First-principles data

According to r2SCAN, LuPt2Si2 (C2/m) has an incompressibility of 166 GPa.

At the r2SCAN level, Rh2Ge3Te3 (R-3) shows a density of 7.35 g/cm3, an E_coh per atom of 4.05 eV atom⁻¹ and an electronic density of states at the Fermi level N(EF) of 0.01 per eV per atom.

According to optB86b-vdW, Ge4S2TeSe (Pm) has a reciprocal of the direction-averaged inverse hole effective mass of 0.481 m_0.

According to PBE, SrCu2Si2 (I4/mmm) has a volume of 17.6 Å³ per atom. Measurements on it find a volume of 17.64 Å³/atom (diffraction).